First-principles data

hexagonal Sc$_6$NiSi$_2$ (P-62m); r²SCAN; calculated density 3.58 g/cm³
orthorhombic Ag$_2$BiF$_6$ (Pmn2$_1$); r²SCAN; Ag 4d PDOS per atom integrated over occupied states 9.6; E$_F$-referenced center of mass of the occupied Ag 4d partial DOS -2.00 eV; Bi 6s PDOS per atom integrated over occupied states 1.9; E$_F$-referenced center of mass of the occupied Bi 6s partial DOS -8.29 eV; Bi 6p PDOS per atom integrated over occupied states 0.9; E$_F$-referenced center of mass of the occupied Bi 6p partial DOS -5.24 eV
B5PAs3Sb (R3m), -0.5% biaxial strain in the (0001) plane; r²SCAN; average volume per atom 14.0 Å^3/atom
tetragonal Ba$_2$AgAl$_3$Sn$_4$ (P-4m2); r²SCAN; ω$_p$ 4.32 eV; Fermi-surface rms average of v$_F$ 7.91 ×10⁵ m/s; ρ$_{0λ}$ product 25.0 ×10⁻¹⁶ Ω m²; ω$_p$,min 1.43 eV; maximum Drude plasma frequency 5.19 eV; resistivity scaling figure of merit ρλ for the best axis 18.0 ×10⁻¹⁶ Ω m²
tetragonal SrCu$_2$GeS$_4$ (I-42m); PBEsol+D3(BJ); average volume per atom 18.8 Å^3/atom; vs experiment: SrCu2GeS4 (P32): volume = 20.81 Å³/atom (diffraction)
BaIrB (P4/nmm); r²SCAN+rVV10 (remark: metallic, and in good metals electrons carry most of the heat); ratio of bulk to shear moduli (K/G) 1.88; longitudinal speed of sound 3.40 km s⁻¹; transverse sound velocity 1.90 km s⁻¹; Debye-averaged speed of sound 2.11 km s⁻¹; Debye temperature T$_D$ 216 K; amorphous limit of the lattice thermal conductivity 0.47 W/m·K
cubic Pt$_3$Sb$_2$S$_2$ (I2$_1$3); r²SCAN; orbital-resolved DOS at E$_F$ for Pt 5d (eV⁻¹ per Pt atom) 0.14; orbital-resolved DOS at E$_F$ for Sb 5s (eV⁻¹ per Sb atom) 0.053; orbital-resolved DOS at E$_F$ for Sb 5p (eV⁻¹ per Sb atom) 0.28; orbital-resolved DOS at E$_F$ for S 3p (eV⁻¹ per S atom) 0.081
Na2V3F8 (C2/m); r²SCAN+U; magnetization M 0.00 μB per atom
hexagonal TcIr (P-6m2); r²SCAN; N(E$_F$) 0.71 per eV per atom
montroydite (HgO) (Pnma), +2% biaxial strain in the (001) plane; PBEsol+D3(BJ) (remark: doubtful: it relaxed to a cell whose proportions differ from the given one's by over 8%); softest optical mode frequency at q = 0 (negative if unstable) 49.60 cm^-1
In$_{0.25}$Al$_{0.125}$Ga$_{0.625}$As/InAs$_{1-x}$P$_x$ (x = 0.75) heterojunction on a (001) InP substrate; HSE06 + spin-orbit coupling; conduction band offset ΔE$_c$ (positive if lower in the first layer) -0.0145 eV; valence band offset ΔE$_v$ (positive if lower in the second layer) 0.303 eV; calculated band gap E$_g$ of the first layer 0.805 eV; calculated band gap E$_g$ of the second layer 1.09 eV
LaIr3Al2 (P6/mmm); r²SCAN; Al NQCC (absolute value) 10.1 MHz; highest-frequency Al NQR line 3.02 MHz